Computed values

Within DFT-r2SCAN, A15 V$_{3}$Ge is found to have a calculated band gap of 0.00 eV. When V3Ge (Pm-3n) is measured, the band gap is 0 eV (A15, a metal, no gap).
rubidium thallium bromide (RbTl$_{2}$Br$_{4}$) [P2/m] was studied in DFT-HSE06, where its calculated band gap equals 0.58 eV.
Within DFT-HSE06, copper palladium fluoride (CuPd$_{2}$F$_{11}$) [Ibam] is found to have a calculated band gap of 0.00 eV.
Within optB86b-vdW, RbZn$_{4}$P$_{2}$Bi [R$\bar{3}$m] (constrained to the RbCd$_{4}$P$_{2}$Bi lattice) is found to have a calculated band gap of 0.00 eV.
intermetallic Ba$_{3}$CaMg$_{5}$Bi$_{6}$ [P31m] (start: r²SCAN) was studied in GW (G0W0@r2SCAN), where its calculated band gap equals 1.42 eV.
Ga2STe2 [Imm2] was studied in optB88-vdW, where its calculated band gap equals 1.47 eV.
Within DFT-HSE06, In2Si2O7 [P21/c] is found to have a calculated band gap of 4.67 eV.
Within GW (G0W0@r2SCAN), aluminum tungsten oxide (AlWO$_{4}$) [Cmmm] is found to have a calculated band gap of 1.53 eV.
Within HISS, zinc-blende CoN is found to have a calculated band gap of 0.00 eV.
Within DFT-r2SCAN, titanium aluminum carbide (Ti$_{4}$AlC$_{2}$) [Cmcm] is found to have a calculated band gap of 0.00 eV.
Within DFT-HSE06, CuAu-ordered Ga$_{0.5}$Al$_{0.5}$As (under an applied pressure of 2 GPa) is found to have a calculated band gap of 1.96 eV.
Within HSEsol, the (100) intermetallic Pt$_{8}$Al surface [I4/mmm] (12.4 Å slab) is found to have a calculated band gap of 0.00 eV.
calcium palladium oxide (CaPd$_{3}$O$_{4}$) [Pm$\bar{3}$n] was studied in DFT-HSE06, where its calculated band gap equals 0.34 eV. When it is measured, the band gap is 0.25 eV (cubic NaPt3O4-type, ceramic, transport measurements).
Ti3VC2P2 [P-3m1] was studied in HSEsol, where its calculated band gap equals 0.00 eV.
BaAg2SnS4 [I222] was studied in DD-r2SCANH with spin-orbit coupling, where its calculated band gap equals 1.81 eV. In the lab, it shows a band gap of 1.77 eV (powder, UV-Vis-NIR diffuse reflectance).
Within DFT-HSE06, Ce$_{2}$Ti$_{2}$O$_{5}$S$_{2}$ [I4/mmm] is found to have a calculated band gap of 0.81 eV.
copper tungsten oxide (Cu$_{4}$WO$_{5}$) [P4$_{2}$nm] was studied in DFT-r2SCAN, where its calculated band gap equals 1.23 eV.
Within DFT-r2SCAN, intermetallic UPdGa$_{5}$ [P4/mmm] is found to have a calculated band gap of 0.00 eV.
Within r2SCAN+rVV10, vanadium telluride (VTe$_{5}$) [Cmcm] is found to have a calculated band gap of 0.00 eV.
Within DFT-r2SCAN, Rb$_{2}$MnFeC$_{6}$N$_{6}$ [Fm$\bar{3}$m] is found to have a calculated band gap of 0.00 eV.
L11 PtCu [R$\bar{3}$m] was studied in r2SCAN+rVV10, where its calculated band gap equals 0.00 eV.
Fe4Rh3Pd [P4/mmm] was studied in DFT-r2SCAN, where its calculated band gap equals 0.00 eV.
Within DD-RSH-CAM with spin-orbit coupling, MgGa2SiN4 [Pmn21] is found to have a calculated band gap of 5.13 eV.
Within DFT-r2SCAN, TaW2S2Se4 [P3m1] (at 2 GPa) is found to have a calculated band gap of 0.00 eV.